Calculated properties

Task: estimate the DFT (r2SCAN) result for a configurationally random alloy of Pt<sub>0.746</sub>Co<sub>0.254</sub> (Fm-3m).
Answer: volume 14.4 Å³/atom

In experiments on C5H7ClNO4PZn (P21/c), the volume is 11.25 Å³/atom (298 K, diffraction).
Q: What does r²SCAN+rVV10 give for C<sub>5</sub>H<sub>7</sub>ClNO<sub>4</sub>PZn (P2<sub>1</sub>/c)?
A: The volume is 10.7 Å³/atom.